DFT results

triclinic BiZn$_2$VO$_6$ (P$\bar{1}$, #2)
functional: HSE06
calculated band-gap energy: 4.05 eV
expt.: band gap 2.4 eV (powder, diffuse reflectance)

BaSr2S3 (P-3m1)
functional: r2SCAN+rVV10
vibrational free energy F$_{vib}$ at T = 50 K: 28 meV/atom
vibrational free energy F$_{vib}$ at T = 100 K: 24 meV/atom
vibrational free energy F$_{vib}$ at T = 200 K: 3 meV/atom
vibrational free energy F$_{vib}$ at T = 298 K: -28 meV/atom
vibrational free energy F$_{vib}$ at T = 600 K: -169 meV/atom
vibrational free energy F$_{vib}$ at T = 1000 K: -414 meV/atom